Computed values

Heusler Ni2ZrAl
functional: revTPSS
spin magnetic moment μS on the nickel atom: 0.00 μ_B

orthorhombic LaNi12B6 (space group #36)
functional: DFT (r2SCAN)
spin magnetic moment μS on the nickel atom: 0.00 μ_B

orthorhombic BaNiF4 (space group #36)
functional: r²SCAN+D3
spin magnetic moment μS on the nickel atom: 1.68 μ_B
experiment: ordered moment 1.96 μB (for Ni, 4.2 K, powder neutron diffraction)